Calculated properties

* Cu₂MnSbO₄ (P3̄m1, no. 164): r2SCAN+U interband ε_2 at 3 eV 3.7, interband ε_2 at 5 eV 6.2
* Ag₃CuS₂ (R3̄m, no. 166): r2SCAN+rVV10 ΔE_hull 114 meV atom⁻¹, atomization energy per atom 3.34 eV per atom, mass density 5.26 g/cc; vs expt.: Ag3CuS2 (jalpaite, I41/amd): density = 6.82 g/cm³
* La₂RuAgC (P4/mmm, no. 123): r2SCAN plasma energy ħω_p 4.29 eV, r.m.s. Fermi speed 5.77 ×10⁵ m/s, resistivity–mean free path product (ρλ) 15.9 ×10⁻¹⁶ Ω m², minimum plasma frequency 3.67 eV, maximum plasma frequency 5.33 eV, ρλ along the most favorable axis 11.1 ×10⁻¹⁶ Ω m²
* ScPt3Al2 (P63/mmc): r2SCAN plasma energy ħω_p 4.23 eV, r.m.s. Fermi speed 6.68 ×10⁵ m/s, resistivity–mean free path product (ρλ) 19.6 ×10⁻¹⁶ Ω m², minimum plasma frequency 3.15 eV, maximum plasma frequency 4.68 eV, ρλ along the most favorable axis 16.6 ×10⁻¹⁶ Ω m²
* Al2Te5 (C2/m), electrons: HSE06 + spin-orbit coupling (S²σ/τ)_max at room temperature subject to abs(S) ≥ 100 μV/K 4.9 ×10¹⁰ W/(m K² s), (S²σ/τ)_max at T = 600 K subject to abs(S) ≥ 100 μV/K 18 ×10¹⁰ W/(m K² s)
* bixbyite In₂O₃, Zn_In–Zn_In center: HSE06 (remark: the host may rearrange around Zn_In–Zn_In(+2)) magnetic moment (q = +2) 2 μ_B
* Sr₅C₄S (Cm, no. 8): r2SCAN 2p orbital population per C atom (occupied states) 3.4, 3p orbital population per S atom (occupied states) 5.4, sulfur 3p band centre (filled states only, Fermi level at zero) -3.95 eV
* YZrCo₆B₄ (Pmmm, no. 47): r2SCAN magnetic moment per atom 0.02 μ_B/atom
* ordered NiGe₀.₅Si₀.₅ (P4/nmm, no. 129), under biaxial strain of -3% in the (001) plane: r2SCAN average in-plane normal stress (+ tensile, − compressive) -8.905 GPa
* SrNiIn₃ (Fmm2, no. 42): r2SCAN lattice constant a 6.611 Å, b lattice parameter 6.594 Å, c-axis lattice parameter 11.19 Å, mass density 6.684 g/cc, ⟨d_NN⟩ 2.722 Å, mean In NN distance 2.557 Å
* Y₂HfAs₃ (P3̄m1, no. 164): r2SCAN lightness in the CIE L*a*b* color space 65, a* value -3, CIELAB b* (+ yellow, − blue) -5, C*_ab 6
* ZnBeSe2 (Pmn21): r2SCAN average net Bader charge per Zn atom 0.83 e, average net Bader charge per Be atom 1.64 e, average net Bader charge per Se atom -1.23 e
* Ti2Co2In (P4/mbm): r2SCAN theoretical energy band gap 0.00 eV
* Hf3Fe2Ru (P4/mmm): r2SCAN volume dependence of the magnetic moment, ∂ln m/∂ln V 3.29, bulk modulus 173 GPa
* chalcopyrite MgSiP2 (I-42d): r2SCAN+D3(BJ) ε_∞ (isotropic average) 7.715, static refractive index n(0) averaged over directions 2.778; vs expt.: electronic permittivity = 7.622 (single crystal, along c, ellipsometry)
* C₈H₈N₂O₃ (P1̄, no. 2): r2SCAN+rVV10 stiffness coefficient c44 12.0 GPa, stiffness coefficient c55 11.2 GPa, stiffness coefficient c66 9.9 GPa, stiffness coefficient c14 0.5 GPa, stiffness coefficient c15 6.3 GPa, stiffness coefficient c16 -3.1 GPa